First-principles data

When orthorhombic ScW₅Mo₆ (space group Immm, orthorhombic) is calculated with DFT-r2SCAN, the E above hull is 17 meV atom⁻¹, the cohesive energy per atom is 6.46 eV atom⁻¹, the density of states at the Fermi energy is 0.53 per eV per atom, the Sommerfeld parameter γ from the bare DOS at EF is 15.0 mJ/(mol K²), the D_calc is 13.34 g/cm3 and the spin-orbit-corrected formation energy per atom is 0.019 eV atom⁻¹.

When L12 Ni₃Co is calculated with PBEsol+DMFT, the electronic specific heat coefficient is 113.04 mJ/(mol K²).

We ran DFT-r2SCAN on tetragonal ordered Hf₀.₈Zr₀.₂Ru (space group P4/mmm, tetragonal) and found that its E above hull is 1 meV atom⁻¹, its cohesive energy per atom is 7.10 eV atom⁻¹, its density of states at the Fermi energy is 0.18 per eV per atom, its Sommerfeld parameter γ from the bare DOS at EF is 0.86 mJ/(mol K²), its D_calc is 12.85 g/cm3 and its spin-orbit-corrected formation energy per atom is -0.841 eV atom⁻¹.

We ran PBEsol+DMFT on orthorhombic FeCuSi (space group Cmcm, orthorhombic) (4 GPa) and found that its electronic specific heat coefficient is 12.378 mJ/(mol K²).

We ran DFT-r2SCAN on tetragonal Sr₂NiRh₄As₃ (space group P-4m2, tetragonal) and found that its E above hull is 41 meV atom⁻¹, its cohesive energy per atom is 4.59 eV atom⁻¹, its density of states at the Fermi energy is 0.55 per eV per atom, its Sommerfeld parameter γ from the bare DOS at EF is 12.9 mJ/(mol K²) and its D_calc is 7.97 g/cm3.

We ran DFT-r2SCAN on orthorhombic FrPdH₂ (space group Cmcm, orthorhombic) and found that its E above hull is 0.0 meV atom⁻¹, its density of states at the Fermi energy is 0.15 per eV per atom, its Sommerfeld parameter γ from the bare DOS at EF is 1.40 mJ/(mol K²), its D_calc is 5.90 g/cm3 and its spin-orbit-corrected formation energy per atom is -0.297 eV atom⁻¹.

When Fe4CoSb4 (space group I4/m) is calculated with PBEsol+DMFT, the electronic specific heat coefficient is 85.239 mJ/(mol K²).

We ran DFT-r2SCAN on orthorhombic La₃Ni (space group Pnma, orthorhombic) and found that its E above hull is 18 meV atom⁻¹, its cohesive energy per atom is 4.26 eV atom⁻¹, its density of states at the Fermi energy is 0.88 per eV per atom, its Sommerfeld parameter γ from the bare DOS at EF is 8.28 mJ/(mol K²) and its D_calc is 6.67 g/cm3.

When cubic ordered Cd₀.₇₅Zn₀.₂₅S (space group P-43m, cubic) is calculated with DFT-r2SCAN, the heat capacity at 50 K and constant volume is 16.2 J/(mol K), the heat capacity at 100 K and constant volume is 29.2 J/(mol K), the heat capacity at 200 K and constant volume is 42.0 J/(mol K), the heat capacity at 298 K and constant volume is 46.0 J/(mol K), the heat capacity at 600 K and constant volume is 48.8 J/(mol K) and the heat capacity at 1000 K and constant volume is 49.6 J/(mol K).

We ran HSE06, harmonic, at constant volume on wurtzite CdO (space group P63mc) and found that its lattice heat capacity at 298 K from HSE06 harmonic phonons is 42.6 J/(mol K). In the lab, CdO (Fm-3m) shows a heat capacity of 43.4 J/(mol K) (298.15 K, evaluated compilation).

When La3Mg2Pd4 (space group C2/m) is calculated with DFT-r2SCAN, the E above hull is 42 meV atom⁻¹, the cohesive energy per atom is 4.23 eV atom⁻¹, the density of states at the Fermi energy is 0.63 per eV per atom, the Sommerfeld parameter γ from the bare DOS at EF is 13.41 mJ/(mol K²) and the D_calc is 6.99 g/cm3.

We ran DFT-r2SCAN on hexagonal Zr₆CrIn₂ (space group P-62m, hexagonal) and found that its E above hull is 84 meV atom⁻¹, its cohesive energy per atom is 4.89 eV atom⁻¹, its density of states at the Fermi energy is 0.84 per eV per atom, its Sommerfeld parameter γ from the bare DOS at EF is 17.73 mJ/(mol K²) and its D_calc is 6.86 g/cm3.

When AgMn3O8 (space group C2/m) is calculated with r2SCAN+U, the E above hull is 238 meV atom⁻¹, the density of states at the Fermi energy is 0.16 per eV per atom, the Sommerfeld parameter γ from the bare DOS at EF is 4.6 mJ/(mol K²) and the D_calc is 4.44 g/cm3.

When tetragonal ordered Ta₀.₅Nb₀.₅Mn (space group P4/mmm, tetragonal) is calculated with PBEsol+DMFT, the electronic specific heat coefficient is 1.656 mJ/(mol K²).

When chalcopyrite MgGeAs₂ is calculated with PET-OMAD-S (machine-learned potential), the lowest optical-branch frequency at the BZ center (negative for an imaginary mode) is 61.40 cm^-1, the coefficient of linear expansion at 300 K averaged over the three principal axes is 5.669 ppm/K, the mode-averaged Grüneisen parameter at T = 300 K is 0.595, the constant-pressure heat capacity at 300 K is 92.68 J/(mol K) and the S(298.15 K) is 133.92 J/(mol K).

We ran DFT-r2SCAN on Pd8Sb3 and found that its volume change on formation from the elements is -14.08 %, its formation energy relative to the pure elements is -488.7 kJ/mol, its energy with respect to the most stable combination of other phases is -7.7 kJ/mol, its Young's modulus is 98.000 GPa, its bulk modulus is 145.7 GPa and its G is 35.3 GPa.

When fluorite-type Al₂Cu is calculated with DFT-PBEsol, the lowest optical-branch frequency at the BZ center (negative for an imaginary mode) is 263.9 cm^-1, the coefficient of linear expansion at 300 K averaged over the three principal axes is 12.00 ppm/K, the mode-averaged Grüneisen parameter at T = 300 K is 1.531, the constant-pressure heat capacity at 300 K is 68.97 J/(mol K) and the S(298.15 K) is 76.59 J/(mol K). In experiments on Al2Cu (I4/mcm), the linear thermal expansion coefficient is 16.1 10⁻⁶/K and the heat capacity is 73.56 J/(mol K) (290 to 373 K, mean over 17-100 C).

We ran DFT-r2SCAN on Pd3Zn5 (space group Cmmm) and found that its E above hull is 18 meV atom⁻¹, its cohesive energy per atom is 2.93 eV atom⁻¹, its density of states at the Fermi energy is 0.33 per eV per atom, its Sommerfeld parameter γ from the bare DOS at EF is 6.32 mJ/(mol K²) and its D_calc is 9.58 g/cm3.

When rhombohedral Ca₃Mg₂Al₇ (space group R-3m, rhombohedral) is calculated with DFT-r2SCAN, the E above hull is 22 meV atom⁻¹, the cohesive energy per atom is 3.15 eV atom⁻¹, the density of states at the Fermi energy is 0.39 per eV per atom, the Sommerfeld parameter γ from the bare DOS at EF is 11.2 mJ/(mol K²) and the D_calc is 2.32 g/cm3.

When orthorhombic SrCu₂AlSi (space group Imm2, orthorhombic) is calculated with DFT-r2SCAN, the E above hull is 112 meV atom⁻¹, the cohesive energy per atom is 3.86 eV atom⁻¹, the density of states at the Fermi energy is 0.37 per eV per atom, the Sommerfeld parameter γ from the bare DOS at EF is 4.35 mJ/(mol K²) and the D_calc is 4.92 g/cm3.

When rhombohedral Ca₂Hf₇O₁₆ (space group R-3, rhombohedral) is calculated with DFT-r2SCAN, the heat capacity at 50 K and constant volume is 75 J/(mol K), the heat capacity at 100 K and constant volume is 205 J/(mol K), the heat capacity at 200 K and constant volume is 385 J/(mol K), the heat capacity at 298 K and constant volume is 480 J/(mol K), the heat capacity at 600 K and constant volume is 580 J/(mol K) and the heat capacity at 1000 K and constant volume is 608 J/(mol K).

We ran DFT-r2SCAN on orthorhombic RhPtB (space group Pmn2₁, orthorhombic) and found that its E above hull is 32 meV atom⁻¹, its cohesive energy per atom is 6.11 eV atom⁻¹, its density of states at the Fermi energy is 0.33 per eV per atom, its Sommerfeld parameter γ from the bare DOS at EF is 2.37 mJ/(mol K²), its D_calc is 13.74 g/cm3 and its spin-orbit-corrected formation energy per atom is -0.323 eV atom⁻¹.

We ran PBEsol+DMFT on NbWCo6 (space group Pmm2) and found that its electronic specific heat coefficient is 46.160 mJ/(mol K²).

We ran DFT-r2SCAN on trigonal Au₅In₂Sb₂ (space group P-3m1, trigonal) and found that its E above hull is 60 meV atom⁻¹, its cohesive energy per atom is 3.09 eV atom⁻¹, its density of states at the Fermi energy is 0.38 per eV per atom, its Sommerfeld parameter γ from the bare DOS at EF is 8.10 mJ/(mol K²), its D_calc is 11.89 g/cm3 and its spin-orbit-corrected formation energy per atom is -0.084 eV atom⁻¹.

When tetragonal NiIr₂ (space group I4/mmm, tetragonal) is calculated with DFT-r2SCAN, the E above hull is 55 meV atom⁻¹, the cohesive energy per atom is 6.26 eV atom⁻¹, the density of states at the Fermi energy is 1.00 per eV per atom, the Sommerfeld parameter γ from the bare DOS at EF is 7.08 mJ/(mol K²), the D_calc is 18.8 g/cm3 and the spin-orbit-corrected formation energy per atom is 0.029 eV atom⁻¹.

We ran DFT-r2SCAN on MgZnSi (space group Pnma) and found that its E above hull is 72 meV atom⁻¹, its cohesive energy per atom is 2.68 eV atom⁻¹, its density of states at the Fermi energy is 0.22 per eV per atom, its Sommerfeld parameter γ from the bare DOS at EF is 1.53 mJ/(mol K²) and its D_calc is 3.86 g/cm3.

When tetragonal CaCu₄Zn₄ (space group I4/m, tetragonal) is calculated with DFT-r2SCAN, the E above hull is 81 meV atom⁻¹, the cohesive energy per atom is 2.72 eV atom⁻¹, the density of states at the Fermi energy is 0.37 per eV per atom, the Sommerfeld parameter γ from the bare DOS at EF is 7.83 mJ/(mol K²) and the D_calc is 6.31 g/cm3.

We ran DFT-r2SCAN on tetragonal Ti₅IrGa₂ (space group I4/mmm, tetragonal) and found that its E above hull is 74 meV atom⁻¹, its cohesive energy per atom is 5.07 eV atom⁻¹, its density of states at the Fermi energy is 0.52 per eV per atom, its Sommerfeld parameter γ from the bare DOS at EF is 9.84 mJ/(mol K²), its D_calc is 7.66 g/cm3 and its spin-orbit-corrected formation energy per atom is -0.541 eV atom⁻¹.

We ran PBEsol+DMFT on monoclinic VGa (space group P2₁/m, monoclinic) and found that its electronic specific heat coefficient is 2.930 mJ/(mol K²).

When monoclinic MnFe₃Al (space group P2₁/c, monoclinic) is calculated with DFT-r2SCAN, the E above hull is 66 meV atom⁻¹, the cohesive energy per atom is 4.25 eV atom⁻¹, the density of states at the Fermi energy is 0.56 per eV per atom, the Sommerfeld parameter γ from the bare DOS at EF is 6.60 mJ/(mol K²) and the D_calc is 6.58 g/cm3.

We ran DFT-r2SCAN on tetragonal Hf₄TiCu (space group P4/mmm, tetragonal) and found that its E above hull is 62 meV atom⁻¹, its cohesive energy per atom is 5.69 eV atom⁻¹, its density of states at the Fermi energy is 0.79 per eV per atom, its Sommerfeld parameter γ from the bare DOS at EF is 11.22 mJ/(mol K²), its D_calc is 11.54 g/cm3 and its spin-orbit-corrected formation energy per atom is -0.024 eV atom⁻¹.

When tetragonal CuAgZn (space group P4/nmm, tetragonal) is calculated with DFT-r2SCAN, the E above hull is 24 meV atom⁻¹, the cohesive energy per atom is 2.79 eV atom⁻¹, the density of states at the Fermi energy is 0.24 per eV per atom, the Sommerfeld parameter γ from the bare DOS at EF is 1.74 mJ/(mol K²) and the D_calc is 9.30 g/cm3.